First-principles data

* amorphous InO (atomic ratio In:O = 40:60), Ge_In, site-averaged: HSE (remark: this method failed its lab check; a learned potential made the glass; only 1 of 6 sites gave a value) transition level ε(+/0) measured from the VBM 3.20 eV, transition level ε(+/0) measured down from the CBM -1.29 eV, transition level ε(0/−) measured from the VBM 2.03 eV, transition level ε(0/−) measured down from the CBM -0.12 eV
* triclinic C14H10Cl4FeO2S7 in No. 2: r2SCAN+rVV10 total magnetic moment per atom 0.0 Bohr magnetons per atom
* GaSn in Pm-3m: r²SCAN shortest Ga–Sn distance 3.10 Å
* hexagonal Rh6ZrGe3P in No. 187: r²SCAN PDOS(EF) of zirconium 4d orbitals per eV per atom of Zr 0.86, PDOS(EF) of rhodium 4d orbitals per eV per atom of Rh 0.48, PDOS(EF) of germanium 4s orbitals per eV per atom of Ge 0.036, PDOS(EF) of germanium 4p orbitals per eV per atom of Ge 0.17, PDOS(EF) of phosphorus 3p orbitals per eV per atom of P 0.33
* tetragonal Gd2VO8As in No. 119: r²SCAN formation energy -2.9 eV per atom
* CsRhCdH6 in P312: r²SCAN Vzz(Cd) 20.1 ×10²¹ V/m², EFG asymmetry parameter η at the Cd site 0.00, Vzz(H) 1.09 ×10²¹ V/m², EFG asymmetry parameter η at the H site 0.30, H quadrupolar coupling magnitude 0.075 MHz, highest H NQR frequency 0.062 MHz
* tetragonal RhFeZr2 in No. 123: r2SCAN with spin–orbit coupling orbital moment per Fe atom (M ∥ c) 0.028 μ_B, orbital moment per Rh atom (M ∥ c) -0.002 μ_B, orbital moment μL of Rh for spins parallel to the a axis 0.007 μ_B
* monoclinic Mo2MnMgN4 in No. 13: r²SCAN formation energy -0.8 eV per atom
* orthorhombic CrMg2CaN4 in No. 31, free holes: HSE06 with spin–orbit coupling peak relaxation-time-normalized power factor at 300 K 16 ×10¹⁰ W/(m K² s), peak relaxation-time-normalized power factor at 600 K 33 ×10¹⁰ W/(m K² s), peak relaxation-time-normalized power factor at 900 K 39 ×10¹⁰ W/(m K² s)
* orthorhombic CuBiSF2 in No. 63, n-type carriers: r2SCAN with spin–orbit coupling peak τ-scaled power factor σS²/τ at 600 K under the constraint abs(S) ≥ 100 μV K⁻¹ 12 ×10¹⁰ W/(m K² s)
* monoclinic Zr6P5 in No. 12: r²SCAN bare conduction-electron plasma energy Ep 2.76 eV, smallest principal value of unscreened ħω_p 2.66 eV, energy of the lowest-lying plasmon 18.44 eV, Q_LSP (−ε′/ε″) at 633 nm 0.26, absorptance averaged over the solar spectrum in the opaque limit 43 %, visible transmittance T_vis at a film thickness of 10 nm 29 %
* monoclinic CdBO3H in No. 14: r2SCAN with spin–orbit coupling spin splitting ΔEVB 0.00 meV, VB spin-splitting coefficient α 0.00 eV Å, magnitude of the conduction-band spin splitting 0.00 meV, spin-splitting coefficient αCB 0.00 eV Å
* CeN in Fm-3m: r²SCAN atomic volume 16 Å³/atom [expt.: volume = 15.73 Å³/atom (diffraction)]
* trigonal TcKRbCl6 in No. 163: r2SCAN+rVV10 shifted to the HSE06 gap direct absorption edge (α = 1 μm⁻¹) 3.46 eV, calculated onset–gap separation (E_onset − E_gap) 0.07 eV, direct absorption edge (α = 10 μm⁻¹) 4.01 eV, α at 589 nm (direct transitions only) 0.00 per μm, theoretical maximum power conversion efficiency of a 0.5 μm thick solar cell from direct absorption 1.0 %
* Cs2WI6 in Fm-3m: r²SCAN atomic volume 43 Å³/atom
* Fe substituting for Ga at the Au(001)/β-Ga2O3(100) interface, at a coverage of 2.83 × 10¹⁴ atoms cm⁻²: r²SCAN (remark: an idealized interface; this method failed its lab check on Si and Ge) Schottky barrier height for electrons, φBn 0.48 eV, Schottky barrier height for holes 2.55 eV
* trigonal BaTlKF6 in No. 163: r²SCAN ⟨V_Bader⟩(K) 19.6 Å^3, ⟨V_Bader⟩(Tl) 15.3 Å^3, ⟨V_Bader⟩(Ba) 27.1 Å^3, ⟨V_Bader⟩(F) 18.6 Å^3
* monoclinic Bi2RhMg8 in No. 12: r²SCAN CIELAB lightness L* 80, CIE a* 1, b* value -1, CIELAB chroma C* 1
* rhombohedral Ir2Cs3O6 in No. 148: r²SCAN conduction-band effective mass along c 2.5 m0
* hexagonal SnZnLa in No. 194, free holes: HSE06 with spin–orbit coupling peak relaxation-time-normalized power factor at 600 K 0.17 ×10¹⁰ W/(m K² s)
* tetragonal AlAcSrO4 in No. 107: SevenNet-0+D3(BJ) (machine-learned potential) lowest Γ-point phonon frequency excluding acoustic modes (imaginary reported as negative) 106.6 cm⁻¹
* CuAlS2 (101) grown on BaMg2Bi2 (10-11): r2SCAN+rVV10 work per unit area to separate the interface into two free surfaces 0.662 J m-2, shortest interfacial contact distance 2.54 Å, interface dipole Δ 0.836 eV
* crystalline TaZrN2/Al2O3 gate stack, interfacial oxygen 2 nm⁻²: r2SCAN with HSE06 band edges (remark: a learned potential made the glass; doubtful) hole barrier height 3.423 eV
* amorphous SiBZrOx (Si:B:Zr = 53:36:11): r2SCAN+rVV10 (remark: a learned potential made the glass; the cells have voids) site-averaged B Born charge 2.26 e, site-averaged O Born charge -1.67 e, site-averaged Si Born charge 3.33 e, site-averaged Zr Born charge 4.30 e